monoclinic Cd3Zn3S2Se4 (Pm), +0.8% isotropic strain within the (001) plane by r2SCAN meta-GGA → volume 24.8 Å³/atom
Nb3AsN (Cmcm) by r2SCAN meta-GGA → unscreened plasma energy of free electrons 3.76 eV, least unscreened plasma energy over polarisations 3.13 eV, lowest plasmon 20.79 eV, plasmonic quality −ε1/ε2 at 633 nm 0.12, sunlight absorbed by an opaque piece 37 %, daylight through a 10 nm film 20 %
diamond-cubic Ge (Fd-3m), Bi_{Ge}–Si_{Ge} pair by r2SCAN meta-GGA → binding energy (positive if they attract) (Bi_Ge(+1) + Si_Ge(0) → Bi_Ge–Si_Ge(+1)) -0.03 eV
Fe2CoNi9 (P4/mmm) by r2SCAN meta-GGA → log moment slope with log volume 0.39, hydrostatic bulk modulus 214 GPa
cubic V3GaN (Pm-3m) by r2SCAN meta-GGA → states at the Fermi level 0.71 per eV per atom
monoclinic K3Li2ZnF8 (C2/m) by r2SCAN meta-GGA → hole mass (along b) 26 m_e
tetragonal PdRh2Se4 (I41/amd) by r2SCAN meta-GGA → lattice constant a 7.354 Å, lattice constant c 10.40 Å
rhombohedral Ta6Cr7 (R-3m) by r2SCAN meta-GGA → electrons per atom (filled shells, Ta 5d) 3.9, band centre from the Fermi level (filled shells, Ta 5d) -2.23 eV, electrons per atom (filled shells, Cr 3d) 5.2, band centre from the Fermi level (filled shells, Cr 3d) -1.93 eV
orthorhombic GeNb3C3Sn (Pmm2) by r2SCAN+rVV10 → volume 16.8 Å³/atom
rhombohedral Ba2PdAl2 (R-3m) by r2SCAN meta-GGA → plasma frequency 3.05 eV, rms Fermi velocity 4.38 ×10⁵ m/s, resistivity times mean free path 27.2 ×10⁻¹⁶ Ω m², lowest plasma frequency 1.79 eV, highest plasma frequency 3.52 eV, resistivity times mean free path along best axis 22.2 ×10⁻¹⁶ Ω m²
orthorhombic ZrSn2 (Fddd) by PBEsol + spin-orbit coupling → plasma energy 4.5 eV, root mean square Fermi speed 0.71 ×10⁶ m/s, states of both spins at Fermi level 0.35 per eV per atom, electron phonon coupling lambda 0.26, transport electron phonon coupling 0.27, phonon energy below which half of the transport coupling lies 15 meV
orthorhombic ZnScInTe3 (Cmcm) by HSE06 hybrid DFT → calculated band gap 1.12 eV
rhombohedral ordered Sc0.5Al0.5N (R-3m), +3% isotropic strain within the (0001) plane by PBEsol on HSE06 bands + spin-orbit coupling → electron mobility at 300 K (mean over directions) 301.1 cm²/(V s), electron mobility at 300 K (in the strained plane, on average) 327.2 cm²/(V s), electron mobility at 300 K (normal to the strained plane) 248.6 cm²/(V s), hole mobility at 300 K (in the strained plane, on average) 182.7 cm²/(V s)
tetragonal ordered Cd0.5Zn0.5GeAs2 (I-4) by vdW-DF-cx → volume 23.8 Å³/atom
SiOSe (I212121) by r2SCAN meta-GGA → electronic permittivity by r2SCAN 3.87
orthorhombic MgRh3Sn2 (Cmmm) by r2SCAN meta-GGA → unscreened plasma energy of free electrons 4.93 eV, least unscreened plasma energy over polarisations 3.58 eV, lowest plasmon 16.63 eV, sunlight absorbed by an opaque piece 45 %, daylight through a 10 nm film 30 %, width of hyperbolic range 0.00 eV
orthorhombic CsCeCdSe3 (Cmcm) by optB88-vdW (remark: in its own antiferromagnetic order) → net magnetic moment 0.00 μB/atom
cubic W3P (Pm-3n) by r2SCAN meta-GGA → calculated band gap 0.00 eV; vs observed: W3P (I-4): band gap = 0 eV (a metal, no gap)
Sr3Sc2In9 (Immm) by r2SCAN meta-GGA → interband ε2 (0.5 eV) 52, interband ε2 (0.75 eV) 25, interband ε2 (1 eV) 25, interband ε2 (1.25 eV) 28, interband ε2 (1.5 eV) 25, interband ε2 (2 eV) 24
beta-HgS (F-43m), Cl on S's site, in the growth that favours it most by r2SCAN+rVV10 with HSE06 band edges → formation energy with Fermi level at valence band top (charge +1) -0.44 eV, formation energy with Fermi level at valence band top (charge 0) -0.05 eV
orthorhombic LaRh (010)/cubic copper niobium sulfide (110) stack by r2SCAN+rVV10 (remark: this method failed a lab check: work of separation) → work of separation 1.47 J/m²
MgBeSn2P4 (I-4), Fe on Sn's site, site 2b at 0 0 0.5 by r2SCAN with HSE06 band edges → transition level above valence band (+1/0) 0.28 eV, transition level below conduction band (+1/0) 1.60 eV, transition level above valence band (0/-1) 0.63 eV, transition level below conduction band (0/-1) 1.24 eV, transition level above valence band (-1/-2) 1.55 eV, transition level below conduction band (-1/-2) 0.33 eV
trigonal Mo3CrGa2C2 (P3m1) by r2SCAN meta-GGA (remark: metallic, and in good metals electrons carry most of the heat) → bulk over shear modulus 1.81, longitudinal sound speed 6.37 km/s, transverse sound speed 3.59 km/s, mean sound speed 3.99 km/s, Debye temperature 507 K, minimum lattice thermal conductivity 1.4 W/(m K)
rhombohedral Sn2SeI2 (R-3m) by r2SCAN+rVV10 → energy above hull 29 meV/atom, cohesive energy 2.98 eV/atom, density 5.47 g/cm³, formation energy with spin-orbit coupling -0.460 eV/atom
rhombohedral GaCrF6 (R-3) by r2SCAN+U → mean Bader charge (Ga) 2.24 e, mean Bader charge (Cr) 2.11 e, mean Bader charge (F) -0.73 e
orthorhombic BaAsF (Cmcm) by TPSS (remark: doubtful: the k-mesh, or the interpolation on it, may be too coarse) → density of states within about 0.2 eV of the Fermi level 0.173 states/eV per atom
monoclinic Nd4S3Br6 (C2/c) by r2SCAN+rVV10 → volume 27.7 Å³/atom; vs observed: volume = 27.52 Å³/atom (diffraction)
monoclinic Zn2TiON2 (P21), carriers: holes by HSE06 hybrid DFT → hole mass in HSE06, in the lightest direction 0.89 mₑ, hole mass in HSE06, in the heaviest direction 10.43 mₑ, assured density-of-states mass of the holes in HSE06 3.54 mₑ, complexity factor of the holes in HSE06 3.2, assured complexity factor of the holes in HSE06 3.0, least vertical distance from the holes' band to the next, near its edge, in HSE06 0.00 eV
monoclinic zinc metasilicate (100) with a hexagonal Ti2AlN (0001) overlayer by r2SCAN+rVV10 with HSE06 band edges (remark: this method failed a lab check: a barrier's change between two metals on one substrate) → electron barrier 0.52 eV, hole barrier 5.03 eV
Ag2CdGeTe2Se2 (C2), (001) surface, ending in half a plane of Cd over Te by r2SCAN+rVV10 → outer atoms move out from slab middle (Cd) -1.68 Å
triclinic Pd13Sb2 (P-1) by r2SCAN meta-GGA → volume 15.6 Å³/atom
tetragonal ZrCrAu8 (P4/m), in the unit cell of ZrTiAu8 by PBEsol+DMFT → largest lasting moment of a d shell in the paramagnet 4.328 μB, largest instantaneous moment of a d shell 4.415 μB